DFT results

Formula; Space group; Case; Theory; S at 298.15 K [J/(mol K)]; lab value
NaSrP (sodium strontium phosphide); No. 189; -; PET-OMAD-S (machine-learned potential); 103.74; -
gallium arsenide (GaAs); No. 194; -; GGA-PBEsol; 84.28; Ga0.5As0.5 (alloy, F-43m): standard entropy = 32.09 J/(mol K) (298 K, handbook value)
tetragonal tin monophosphide (SnP); -; -; PET-OMAD-S (machine-learned potential); 70.30; -
wurtzite zinc selenide (ZnSe); No. 186; P = 2 GPa; PET-OMAD-S (machine-learned potential); 71.88; ZnSe (cubic, F-43m) at ambient pressure: standard entropy = 71.1 J/(mol K) (298 K)
Ba2SrO3 (barium strontium oxide); No. 164; -; r²SCAN; 198.84; -
InAlO3; P63/mmc; -; PET-OMAD-S (machine-learned potential); 80.95; -
WC-type molybdenum mononitride (MoN); No. 187; -; GGA-PBEsol; 37.36; -
β-tellurium trioxide (TeO3); -; -; r²SCAN; 61.28; standard entropy = 63.48 J/(mol K) (298 K)
La2AsS; No. 123; -; GGA-PBEsol; 144.28; -
bismuth oxytelluride (Bi2O2Te); No. 139; -; r²SCAN; 185.30; -
tetragonal germanium phosphide (GeP); -; -; r²SCAN; 57.34; GeP (C2/m): standard entropy = 61.1 J/(mol K) (298 K)
hcp Ru; P63/mmc; -; GGA-PBEsol; 27.45; standard entropy = 28.9 J/(mol K) (hcp, 298 K)
HfZrCB; No. 123; -; GGA-PBEsol; 77.52; -
niobium diboride (NbB2); No. 166; -; r²SCAN; 45.30; NbB2 (P6/mmm): standard entropy = 37.66 J/(mol K) (298 K)
HfNbCN; No. 123; -; PET-OMAD-S (machine-learned potential); 82.76; -
InBiTe2 (indium bismuth telluride); No. 160; -; GGA-PBEsol; 213.12; -